Simulation summary

| formula | symmetry | case | functional | remark | net magnetic moment [μB/atom] | measured |
|---|---|---|---|---|---|---|
| La2CePuN4 | P2/m, no. 10 | - | r²SCAN | - | 0.00 | - |
| HoTaO3 | Ima2 | - | r²SCAN | 4f moments left out | 0.00 | - |
| GdPt3 | Pm-3m, no. 221 | - | r²SCAN | - | 0.00 | - |
| Ga12TeS11 | P1 | - | HSE06+D3 | - | 0.00 | - |
| Nb9AuIn | I4mm, no. 107 | - | r²SCAN | - | 0.00 | - |
| LiPb3O6 | R3 | - | vdW-DF-cx | - | 0.00 | - |
| TiFeRhGe | F-43m | - | r²SCAN | - | 0.00 | - |
| CoPd3 | Pm-3m, no. 221 | - | r²SCAN | - | 0.80 | CoPd3 (alloy, Fm-3m): saturation moment per atom 0.85 μB (magnetic induction) |
| TiFe4Ga | F-43m, no. 216 | - | r²SCAN | - | 1.20 | - |
| RbCrI3 | C2/m, no. 12 | - | MS-B86bl | - | 0.80 | - |
| Ba2Y3Te4F2 | P-3m1, no. 164 | - | r2SCAN+rVV10 | - | 0.00 | - |
| Ra3Pb2O3 | P4/nmm, no. 129 | - | r2SCAN+rVV10 | - | 0.00 | - |
| BiGaO2 | P21, no. 4 | - | r2SCAN+rVV10 | - | 0.00 | - |
| Na2FeGeS4 | C2, no. 5 | spins parallel | LDA+U | - | 0.50 | - |
| La5Au | P4/mmm, no. 123 | - | r²SCAN | - | 0.00 | - |
| FeIr6Al | P4/mmm, no. 123 | spins parallel | LDA | doubtful | 0.24 | - |
| Na2Mo2O7 | P-1, no. 2 | - | r²SCAN | - | 0.00 | - |
| Mg4MnTe4Se | I-4, no. 82 | - | r2SCAN+rVV10 | - | 0.00 | - |
| Na3Sc2PuTe6 | C2/m, no. 12 | - | r2SCAN+rVV10 | - | 0.00 | - |
| ScNbFeRu | P4mm, no. 99 | - | r²SCAN | - | 0.00 | - |
| La5Si2As | I4/mcm, no. 140 | - | r²SCAN | - | 0.23 | - |
| YScCr2B8 | P2/m | - | r²SCAN | - | 0.00 | - |
| Mn2Pd6Au | Fmmm, no. 69 | - | r²SCAN | - | 0.00 | - |
| Fe2AsI8 | Cm, no. 8 | - | r2SCAN+U+rVV10 | - | 0.00 | - |